First-principles data

1. CF-type CaAl2O4: r2SCAN nearest neighbours (Al–O) 1.89 Å, nearest neighbours (Ca–O) 2.31 Å
2. InGa3Se5 (P1): derived from HSE06, and from the study of doping limits (r2SCAN+rVV10, against HSE06's band edges) span between the two doping limits 0.75 eV
3. Pu(BH4)2 (R-3m): r2SCAN mean Bader basin volume (Pu) 21.2 Å³, mean Bader basin volume (B) 3.3 Å³, mean Bader basin volume (H) 8.0 Å³
4. MnSb4O6Cl2 (P212121): r2SCAN+U Curie Weiss temperature -2.9 K
5. V5Ni (Cmmm): PBEsol elastic Debye temperature 431.7 K
6. Y2Zr4O11 (Cm): r2SCAN shear modulus 97 GPa, Young's modulus 251 GPa; vs lab value: (ZrO2)0.8(Y2O3)0.2 (alloy, cubic, Fm-3m): Young's modulus 185 GPa (single crystal, 293 K, static modulus, after annealing)
7. PtAu2In6 (Immm): r2SCAN width of hyperbolic range 0.00 eV, mean interband ε2 from 800 to 2500 nm 23
8. Sr6Rh2Ag (P-31m): SevenNet-0 (machine-learned potential) lowest optical phonon at the zone centre (negative if imaginary) 50.44 cm⁻¹
9. Pd3S (Cmcm), spin-orbit: if heavy: phonons alone in r2SCAN, at 300 K phonon-limited resistivity at 300 K in r2SCAN, with any correction for spin-orbit coupling 30.05 μΩ cm, mean free path of electrons at 300 K in r2SCAN, with any correction for spin-orbit coupling 10.9 nm
10. FeSb2F12 (P-1): r2SCAN+U+rVV10 mean Bader basin volume (Fe) 9.5 Å³, mean Bader basin volume (Sb) 8.3 Å³, mean Bader basin volume (F) 14.1 Å³
11. melilite-type Ba2CdGe2O7: r2SCAN field gradient Vzz (Ba) -10.8 ×10²¹ V/m², field gradient's asymmetry (Ba) 0.24, quadrupole coupling size (Ba) 61.7 MHz, highest NQR line (Ba) 31.1 MHz, field gradient Vzz (Cd) 6.83 ×10²¹ V/m², field gradient's asymmetry (Cd) 0.00
12. YNiBeB (P212121): r2SCAN formation energy -0.34 eV/atom
13. bismuth scandate/SrZr0.25Sn0.75O3 interface, strained to SrZr0.25Sn0.75O3 (001): a dielectric-dependent hybrid+SOC hole barrier from the first layer into the second 1.261 eV, theoretical first layer's gap 3.458 eV, theoretical second layer's gap 5.327 eV
14. LiCu2O2 (Pnma): r2SCAN net magnetic moment 0.00 μB/atom
15. Zr6C2N (P42/mnm): r2SCAN colour CIELAB (L*) 70, colour CIELAB (a*) 0.00, colour CIELAB (b*) 2, colour CIELAB (C*) 2
16. RaYb2F8 (C2/m): r2SCAN mean Bader basin volume (Ra) 25.6 Å³, mean Bader basin volume (Yb) 11.5 Å³, mean Bader basin volume (F) 13.2 Å³
17. CaLa3Ga4 (P4/mmm): r2SCAN formation energy -0.58 eV/atom
18. LuIrSi (Pnma): r2SCAN+SOC (remark: The undoped crystal's own electrons and holes change the coefficient by 10 μV/K or more up to 10²¹ per cm³ at 300 K, up to 10²¹ at 600 K and up to 10²¹ at 900 K, and the second set's often at heavier doping and lower temperature too. Those values, of which some even have their sign reversed, hang on the overlap, and on giving electrons and holes the same relaxation time. HSE06 gives these bands no gap) undoped Seebeck coefficient (300 K) -5 μV/K, undoped Seebeck coefficient (600 K) -10 μV/K, undoped Seebeck coefficient (900 K) -12 μV/K
19. Zn3Sb2 (C2/m), n-type carriers: r2SCAN+SOC (remark: The undoped crystal's own electrons and holes change the coefficient by 10 μV/K or more up to 10¹⁹ per cm³ at 300 K, up to 10¹⁹ at 600 K and up to 10²⁰ at 900 K, and the second set's often at heavier doping and lower temperature too. Those values hang on the overlap, and on giving electrons and holes the same relaxation time. r2SCAN can close a real gap. HSE06 gives these bands no gap) highest power factor over relaxation time (300 K) 17 ×10¹⁰ W/(m K² s), highest power factor over relaxation time (600 K) 43 ×10¹⁰ W/(m K² s), highest power factor over relaxation time (900 K) 66 ×10¹⁰ W/(m K² s)
20. Zn2Fe7O12 (C2/m): r2SCAN+U largest atomic moment 3.97 μB, magnetisation 0.21 T, lead of parallel spins over the best other order -205 meV per magnetic atom
21. FeAlTeO6 (P-31c): r2SCAN+U mean Bader charge (Fe) 2.03 e, mean Bader charge (Al) 2.59 e, mean Bader charge (Te) 3.46 e, mean Bader charge (O) -1.35 e
22. CaMg2Sb2 (P-3m1): r2SCAN volume 28.5 Å³/atom; vs lab value: volume 28.51 Å³/atom (diffraction)
23. ordered Na0.5Li0.5CuO2 (Cm): r2SCAN formation energy -1.17 eV/atom
24. CuAl2Si2As5 (C2), temperature: 300: Boltzmann equation in PET-MAD, on a structure that the potential relaxed and DFT didn't mean lattice thermal conductivity at 300 K by the Boltzmann equation in a learned potential 21.21 W/(m K), lattice thermal conductivity in its best direction at 300 K by the Boltzmann equation in a learned potential 22.01 W/(m K), lattice thermal conductivity in its worst direction at 300 K by the Boltzmann equation in a learned potential 20.06 W/(m K), ratio of the best direction's lattice thermal conductivity to the worst's at 300 K by the Boltzmann equation in a learned potential 1.10, mean lattice thermal conductivity with one isotope of each element at 300 K by the Boltzmann equation in a learned potential 21.39 W/(m K), mean width of the phonons, as a share of their frequency, at 300 K by the Boltzmann equation in a learned potential 0.60 %